Calculated properties

Formula & Space group & System & Functional & Remark & Result & measured \\
\hline
Lu$_{4}$Pt$_{7}$Ga$_{6}$ intermetallic & Im$\bar{3}$m & - & r2SCAN & - & magnetic moment 0.0 μB per atom & - \\
tetragonal TlS & I4/mcm & - & r2SCAN & - & theoretical band gap with spin-orbit coupling 0.60 eV & band gap = 1.1 eV (single crystal) \\
vanadium rhenium oxide (VReO$_{6}$) & Cm & - & r²SCAN+rVV10 & - & magnetic moment 0.0 μB per atom & - \\
MnTeO$_{3}$ & Pnma & - & PBEsol & - & density 6.17 g/cm³ & - \\
Cs6Fe4O9 & C2 & - & r2SCAN & - & largest atomic moment 3.49 μB; magnetisation 0.00 T; lead of parallel spins over the best other order -395 meV per magnetic atom & - \\
lithium manganese nitride (Li$_{5}$Mn$_{6}$N$_{6}$) & C2/m & - & r2SCAN & - & density 3.94 g/cm³; cohesive energy 3.84 eV/atom; states at Fermi level 0.144 per eV per atom & - \\
InSn$_{3}$ intermetallic & I4/mmm & - & PET-OMat-S (machine-learned potential) & - & formation energy 0.0 eV per atom & - \\
vanadium tungsten oxide (VWO$_{4}$) & C2/m & - & r²SCAN+rVV10 & - & formation energy -2.5 eV per atom & - \\
anti-CdI2-type Ta$_{2}$C & - & - & PET-OMat-S (machine-learned potential) & - & formation energy -0.6 eV per atom & formation enthalpy = -51 kcal/mol (298 K) \\
Nb$_{2}$CBr$_{2}$ & R$\bar{3}$m & - & r²SCAN+rVV10 & - & volume 19 Å³ per atom & - \\
BiSrO$_{2}$I & P2$_{1}$/m & - & HSE06 & - & theoretical least direct gap 4.60 eV & - \\
Chevrel phase Mo$_{6}$HoS$_{8}$ & - & - & r2SCAN & - & density 6.09 g/cm³; energy above competing phases -23 meV/atom; states at Fermi level 0.37 per eV per atom & - \\
ThZrSe6 & Pm & - & a calculation of effective masses (r²SCAN on HSE06+D3's structure, without spin-orbit coupling) & - & electron mass in the lightest direction 0.13 mₑ; electron mass in the heaviest direction 3.52 mₑ; density-of-states mass of the electrons 0.79 mₑ; electrons' distance to the next band at their edge 0.51 eV; electrons' least distance to the next band, among the states near their edge 0.36 eV; distance from the electrons' edge to the other spin's 0.00 eV & - \\
MoSiC$_{2}$ & P$\bar{4}$m2 & - & PET-OMAD-S (machine-learned potential) & without LO-TO splitting & highest zone-center phonon 791 cm⁻¹ & - \\
ZrCo$_{5}$ intermetallic & P6/mmm & - & r2SCAN & - & volume 13 Å³ per atom & - \\
hafnium platinum sulfide (HfPtS$_{4}$) & P2/m & 2D sheet, 3-layer stack & PET-MAD-S 1.6+D3(BJ) (machine-learned potential) & - & cleavage energy 0.4 J/m² & - \\
TiP$_{2}$Se$_{3}$S$_{3}$ & P$\bar{3}$ & - & r2SCAN & - & density 3.14 g/cm³; energy above competing phases 16 meV/atom; cohesive energy 3.70 eV/atom & - \\
K2CaC2O6 & R-3m & - & PBEsol & - & lowest optical phonon at the zone centre (negative if imaginary) 66.44 cm⁻¹ & - \\
PtCuAl intermetallic & P3m1 & - & SevenNet-0 (machine-learned potential) & - & formation energy -0.4 eV per atom & - \\
lithium strontium calcium phosphide (Li$_{2}$SrCaP$_{2}$) & P$\bar{3}$m1 & - & r2SCAN & - & volume 21 Å³ per atom & - \\
CsInZr2O6 & P-1 & - & HSE06 & - & theoretical least direct gap 5.50 eV & - \\
Bi$_{2}$YO$_{4}$F & P4/mmm & - & PBE & - & electron effective mass 0.26 electron masses & - \\
La4O5Se & P-3m1 & - & r2SCAN & - & density 6.41 g/cm³; energy above competing phases 9 meV/atom; cohesive energy 6.78 eV/atom & - \\
CsCl-type AlIr & - & at 6 GPa & PBEsol & - & electron-phonon coupling constant λ 0.096; electrons' mean free path at 300 K 122.0 nm & - \\